{"formula": "Sn2CdBeP4", "sg": "I-4", "xc": "DFT-r2SCAN", "lowest optical phonon frequency at Γ (imaginary shown as negative) [cm-1]": 82.02, "α_V/3 (300 K) [ppm/K]": 5.238, "Grüneisen parameter at 300 K": 0.709, "constant-pressure heat capacity at 300 K [J/(mol K)]": 173.84, "entropy at 298.15 K [J/(mol K)]": 218.48}
{"formula": "ordered Ga0.2Al0.8As0.4P0.6", "sg": "I-4m2", "xc": "DFT-PBEsol", "lowest optical phonon frequency at Γ (imaginary shown as negative) [cm-1]": 70.52, "α_V/3 (300 K) [ppm/K]": 3.051, "Grüneisen parameter at 300 K": 0.440, "constant-pressure heat capacity at 300 K [J/(mol K)]": 43.00, "entropy at 298.15 K [J/(mol K)]": 51.24}
{"formula": "In2Rh", "sg": "Fm-3m", "xc": "DFT-r2SCAN", "lowest optical phonon frequency at Γ (imaginary shown as negative) [cm-1]": 142.4, "α_V/3 (300 K) [ppm/K]": 11.26, "Grüneisen parameter at 300 K": 1.873, "constant-pressure heat capacity at 300 K [J/(mol K)]": 74.91, "entropy at 298.15 K [J/(mol K)]": 122.04}
{"formula": "ordered Sn0.5Si0.5O2", "sg": "Cmmm", "xc": "DFT-PBEsol", "lowest optical phonon frequency at Γ (imaginary shown as negative) [cm-1]": 134.1, "α_V/3 (300 K) [ppm/K]": 4.322, "Grüneisen parameter at 300 K": 1.092, "constant-pressure heat capacity at 300 K [J/(mol K)]": 51.30, "entropy at 298.15 K [J/(mol K)]": 42.69}
{"formula": "InGaAlSb3", "sg": "Cm", "xc": "DFT-r2SCAN", "lowest optical phonon frequency at Γ (imaginary shown as negative) [cm-1]": 50.02, "α_V/3 (300 K) [ppm/K]": 5.205, "Grüneisen parameter at 300 K": 0.639, "constant-pressure heat capacity at 300 K [J/(mol K)]": 141.78, "entropy at 298.15 K [J/(mol K)]": 229.38}
{"formula": "Ga3Al3P4As2", "sg": "P3m1", "xc": "DFT-r2SCAN", "lowest optical phonon frequency at Γ (imaginary shown as negative) [cm-1]": 51.65, "α_V/3 (300 K) [ppm/K]": 3.775, "Grüneisen parameter at 300 K": 0.563, "constant-pressure heat capacity at 300 K [J/(mol K)]": 259.4, "entropy at 298.15 K [J/(mol K)]": 315.1}
{"formula": "CdGaAsS", "sg": "R3m", "xc": "DFT-PBEsol", "lowest optical phonon frequency at Γ (imaginary shown as negative) [cm-1]": 49.25, "α_V/3 (300 K) [ppm/K]": 5.967, "linear thermal expansion coefficient perpendicular to the c axis at 300 K [ppm/K]": 5.961, "linear thermal expansion coefficient parallel to the c axis at 300 K [ppm/K]": 5.979, "Grüneisen parameter at 300 K": 0.713, "constant-pressure heat capacity at 300 K [J/(mol K)]": 93.08}
{"formula": "TiSnO3", "sg": "P21/m", "xc": "DFT-PBEsol", "lowest optical phonon frequency at Γ (imaginary shown as negative) [cm-1]": 49.00, "ε_∞ (isotropic average)": 6.177, "α_V/3 (300 K) [ppm/K]": 11.05, "Grüneisen parameter at 300 K": 0.607, "constant-pressure heat capacity at 300 K [J/(mol K)]": 99.50, "entropy at 298.15 K [J/(mol K)]": 117.45}
{"formula": "In2Ti6O", "sg": "Fm-3m", "xc": "PET-OMAD-S (machine-learned potential)", "lowest optical phonon frequency at Γ (imaginary shown as negative) [cm-1]": 104.9, "α_V/3 (300 K) [ppm/K]": 11.67, "Grüneisen parameter at 300 K": 1.846, "constant-pressure heat capacity at 300 K [J/(mol K)]": 206.91, "entropy at 298.15 K [J/(mol K)]": 250.47}
{"formula": "WC-type zirconium monotelluride (ZrTe)", "xc": "DFT-PBEsol", "lowest optical phonon frequency at Γ (imaginary shown as negative) [cm-1]": 207.6, "α_V/3 (300 K) [ppm/K]": 8.292, "Grüneisen parameter at 300 K": 1.499, "constant-pressure heat capacity at 300 K [J/(mol K)]": 48.20, "entropy at 298.15 K [J/(mol K)]": 68.30}
{"formula": "SnIn2Te", "sg": "I-42d", "xc": "PET-OMAD-S (machine-learned potential)", "lowest optical phonon frequency at Γ (imaginary shown as negative) [cm-1]": 33.22, "α_V/3 (300 K) [ppm/K]": 5.812, "Grüneisen parameter at 300 K": 0.535, "constant-pressure heat capacity at 300 K [J/(mol K)]": 97.44, "entropy at 298.15 K [J/(mol K)]": 190.56}
{"formula": "Sr2Au", "sg": "Fm-3m", "xc": "DFT-PBEsol", "lowest optical phonon frequency at Γ (imaginary shown as negative) [cm-1]": 85.62, "α_V/3 (300 K) [ppm/K]": 23.39, "Grüneisen parameter at 300 K": 1.588, "constant-pressure heat capacity at 300 K [J/(mol K)]": 78.30, "entropy at 298.15 K [J/(mol K)]": 158.94}
{"formula": "ordered Ga0.2Sc0.4In0.4N", "sg": "C2/m", "xc": "DFT-r2SCAN", "lowest optical phonon frequency at Γ (imaginary shown as negative) [cm-1]": 117.1, "α_V/3 (300 K) [ppm/K]": 10.51, "Grüneisen parameter at 300 K": 2.208, "constant-pressure heat capacity at 300 K [J/(mol K)]": 40.90, "entropy at 298.15 K [J/(mol K)]": 41.04}
{"formula": "InP", "sg": "P42/mnm", "xc": "PET-OMAD-S (machine-learned potential)", "lowest optical phonon frequency at Γ (imaginary shown as negative) [cm-1]": 22.21, "α_V/3 (300 K) [ppm/K]": 3.507, "Grüneisen parameter at 300 K": 0.441, "constant-pressure heat capacity at 300 K [J/(mol K)]": 45.48, "entropy at 298.15 K [J/(mol K)]": 66.38, "experiment": "InP (F-43m): Grüneisen parameter = 0.6 (high-temperature value, thermal expansion), standard entropy = 59.8 J/(mol K) (298.15 K, evaluated compilation); InP (cubic, F-43m): heat capacity = 45.44 J/(mol K); InP (zincblende, F-43m): linear thermal expansion coefficient = 4.5 10⁻⁶/K (298 K)"}
{"formula": "Al3CuP2Se2", "sg": "P-4m2", "xc": "DFT-PBEsol", "lowest optical phonon frequency at Γ (imaginary shown as negative) [cm-1]": 57.55, "α_V/3 (300 K) [ppm/K]": 4.713, "Grüneisen parameter at 300 K": 0.646, "constant-pressure heat capacity at 300 K [J/(mol K)]": 175.04, "entropy at 298.15 K [J/(mol K)]": 218.72}
{"formula": "TlCaN", "sg": "P4/nmm", "xc": "DFT-PBEsol", "lowest optical phonon frequency at Γ (imaginary shown as negative) [cm-1]": 77.08, "α_V/3 (300 K) [ppm/K]": 16.23, "Grüneisen parameter at 300 K": 1.613, "constant-pressure heat capacity at 300 K [J/(mol K)]": 69.27, "entropy at 298.15 K [J/(mol K)]": 97.98}